Calculated properties

At the PET-OMAD-S+D3(BJ) (machine-learned potential) level, Al4 As2 In1 Sb3 (space group Cm) (uniaxial strain ε = -1% along [010]) (remark: without LO-TO splitting) shows a maximum zone-center phonon frequency (no LO-TO splitting) of 353 1/cm.
At the r2SCAN meta-GGA level, tin triphosphide (space group R$\bar{3}$m) (remark: without LO-TO splitting) shows a maximum zone-center phonon frequency (no LO-TO splitting) of 408 1/cm.
According to r2SCAN meta-GGA, C3 Eu1 Na3 O9 (space group Ama2) (remark: without LO-TO splitting) has a maximum zone-center phonon frequency (no LO-TO splitting) of 1555 1/cm.
At the r2SCAN+rVV10 level, P2 S7 (space group P$\bar{1}$) (remark: without LO-TO splitting) shows a maximum zone-center phonon frequency (no LO-TO splitting) of 708 1/cm.
According to PET-OMat-S (machine-learned potential), L12 Pt3Ag (space group Pm-3m) (remark: without LO-TO splitting) has a maximum zone-center phonon frequency (no LO-TO splitting) of 186 1/cm.
At the PET-OMat-S (machine-learned potential) level, WAu4 (space group I4/m) (remark: without LO-TO splitting) shows a maximum zone-center phonon frequency (no LO-TO splitting) of 139 1/cm.
At the SevenNet-l3i5 (machine-learned potential) level, Ga6 Nd1 Pd1 (space group P4/mmm) (remark: without LO-TO splitting) shows a maximum zone-center phonon frequency (no LO-TO splitting) of 235 1/cm.
According to AM05, Nb2VMo (space group Fm-3m) (remark: without LO-TO splitting) has a maximum zone-center phonon frequency (no LO-TO splitting) of 261 1/cm.
According to DFT (PBEsol), C$_{4}$H$_{10}$Cl$_{2}$N$_{6}$O$_{4}$Zn (space group P2$_{1}$/c) (at 2 GPa) (remark: without LO-TO splitting) has a maximum zone-center phonon frequency (no LO-TO splitting) of 3396 1/cm.
At the r2SCAN meta-GGA level, Cs3 F1 O4 S1 (space group P$\bar{4}$3m) (remark: without LO-TO splitting) shows a maximum zone-center phonon frequency (no LO-TO splitting) of 1082 1/cm.
According to DFT (PBEsol), Br4 I2 Rb2 V1 (space group C2/m) (remark: without LO-TO splitting) has a maximum zone-center phonon frequency (no LO-TO splitting) of 246 1/cm.
According to DFT (PBEsol), Ag2 Au1 Rb1 S2 (space group C2/m) (+1.6% biaxial (010) strain at constant perpendicular cell length) (remark: without LO-TO splitting) has a maximum zone-center phonon frequency (no LO-TO splitting) of 352 1/cm.
In the lab, CuGaS2 (I-42d) shows a highest zone-centre phonon of 372 cm⁻¹ (chalcopyrite, Raman spectroscopy). According to PET-OMat, harmonic, on a structure that the potential relaxed and DFT didn't, chalcopyrite copper gallium sulfide (space group I$\bar{4}$2d) (remark: without LO-TO splitting) has a maximum zone-center phonon frequency (no LO-TO splitting) of 343 1/cm.
According to r2SCAN meta-GGA, Cd1 Mg2 S4 Zn1 (space group I$\bar{4}$2m) (remark: without LO-TO splitting) has a maximum zone-center phonon frequency (no LO-TO splitting) of 348 1/cm.
At the PET-OMAD-S (machine-learned potential) level, Cs2 Sn1 Te4 Zn2 (space group C2/m) (remark: without LO-TO splitting) shows a maximum zone-center phonon frequency (no LO-TO splitting) of 193 1/cm.
According to r2SCAN meta-GGA, Lu1 O6 Y3 (space group C2) (remark: without LO-TO splitting) has a maximum zone-center phonon frequency (no LO-TO splitting) of 598 1/cm.
At the HISS level, Ir2 Mg1 Sn2 (space group P$\bar{3}$m1) (remark: without LO-TO splitting) shows a maximum zone-center phonon frequency (no LO-TO splitting) of 311 1/cm.
According to DFT (PBEsol), Po1 Zr1 (space group P6$_{3}$/mmc) (remark: without LO-TO splitting) has a maximum zone-center phonon frequency (no LO-TO splitting) of 181 1/cm.
At the r2SCAN+rVV10 level, Ba1 Mg1 S2 (space group Pnma) (remark: without LO-TO splitting) shows a maximum zone-center phonon frequency (no LO-TO splitting) of 426 1/cm.
According to PET-MAD-S 1.6 (machine-learned potential), Ge1 N2 Sc3 (space group P6$_{3}$/mmc) (remark: without LO-TO splitting) has a maximum zone-center phonon frequency (no LO-TO splitting) of 553 1/cm.
At the r2SCAN meta-GGA level, beta-Cu2HgI4 (space group I-42m) (+3% uniaxial strain along [001]) (remark: without LO-TO splitting) shows a maximum zone-center phonon frequency (no LO-TO splitting) of 138 1/cm.
According to r2SCAN meta-GGA, γ-Y2Si2O7 (space group P21/c) (remark: without LO-TO splitting) has a maximum zone-center phonon frequency (no LO-TO splitting) of 1126 1/cm.
At the DFT (PBEsol) level, Cl5 F3 Ni2 (space group Cm) (lattice fixed to that of Pd$_{2}$Cl$_{5}$F$_{3}$) (remark: without LO-TO splitting) shows a maximum zone-center phonon frequency (no LO-TO splitting) of 629 1/cm.
According to PET-MAD-S 1.6 (machine-learned potential), Na2HgF5 (space group P4/mmm) (remark: without LO-TO splitting) has a maximum zone-center phonon frequency (no LO-TO splitting) of 600 1/cm.
At the HSE06 hybrid DFT level, Heusler NbRu$_{2}$Al ((001) plane strained biaxially by +1.5%) (remark: without LO-TO splitting) shows a maximum zone-center phonon frequency (no LO-TO splitting) of 312 1/cm.
According to r2SCAN meta-GGA, Nb1 Pd2 (space group Immm) (remark: without LO-TO splitting) has a maximum zone-center phonon frequency (no LO-TO splitting) of 195 1/cm.
According to r2SCAN meta-GGA, Cu1 O9 P3 (space group Cc) (remark: without LO-TO splitting) has a maximum zone-center phonon frequency (no LO-TO splitting) of 1274 1/cm.
At the SevenNet-l3i5 (machine-learned potential) level, Na5 P1 S1 (space group P4/mmm) (remark: without LO-TO splitting) shows a maximum zone-center phonon frequency (no LO-TO splitting) of 218 1/cm.
According to MACE-MPA-0 (machine-learned potential), nickel metasilicate (space group R$\bar{3}$) (lattice fixed to that of NiGeO$_{3}$) (remark: without LO-TO splitting) has a maximum zone-center phonon frequency (no LO-TO splitting) of 688 1/cm.
At the r2SCAN+D3(BJ) level, GeSiC2 (space group P-6m2) (-1% uniaxial strain along [11-20]) (remark: without LO-TO splitting) shows a maximum zone-center phonon frequency (no LO-TO splitting) of 953 1/cm.
At the DFT (PBEsol) level, Ca1 Cu2 Sc1 Si2 (space group P$\bar{3}$m1) (remark: without LO-TO splitting) shows a maximum zone-center phonon frequency (no LO-TO splitting) of 339 1/cm.
According to WC, Bi2O2Se (space group I4/mmm) (+3% biaxial strain in the (100) plane) (remark: without LO-TO splitting) has a maximum zone-center phonon frequency (no LO-TO splitting) of 421 1/cm.